## perovskite cadmium hafnate
HSE06 results
calculated band gap: 4.06 eV

## face-centered tetragonal indium, uniaxial strain ∥ [100]: +2%
PBE results
calculated band gap: 0.00 eV
experimental value: unstrained In (I4/mmm): band gap = 0 eV (a metal, no gap)

## InAlN2 (space group R3m), biaxial ε∥ = +1%, (0001) plane
PBEsol results
calculated band gap: 0.81 eV
experimental value: Al0.5In0.5N (alloy, wurtzite, P63mc): optical gap = 2.56 eV (film, sputtered on sapphire, degenerate n-type 10^20-10^21 cm-3, Burstein-Moss shifted)

## Ag2VO2(AsO4) (space group P-1)
HSE06 results
calculated band gap: 2.89 eV

## CsHgSbSe3 (space group Cmc21)
HSE06 results
calculated band gap: 1.61 eV
experimental value: CsHgSbSe3 (orthorhombic): band gap = 1.65 eV

## ScInN2 (space group R3m)
LDA (VWN) results
calculated band gap: 1.30 eV

## α-gallium(III) oxide (space group R-3c), at 6 GPa
PBEsol results
calculated band gap: 2.94 eV
experimental value: Ga2O3 (α, corundum, R-3c) at ambient pressure: band gap = 5.1 eV

## zinc squarate (ZnC4O4) (space group C2/m)
r²SCAN results
calculated band gap: 1.64 eV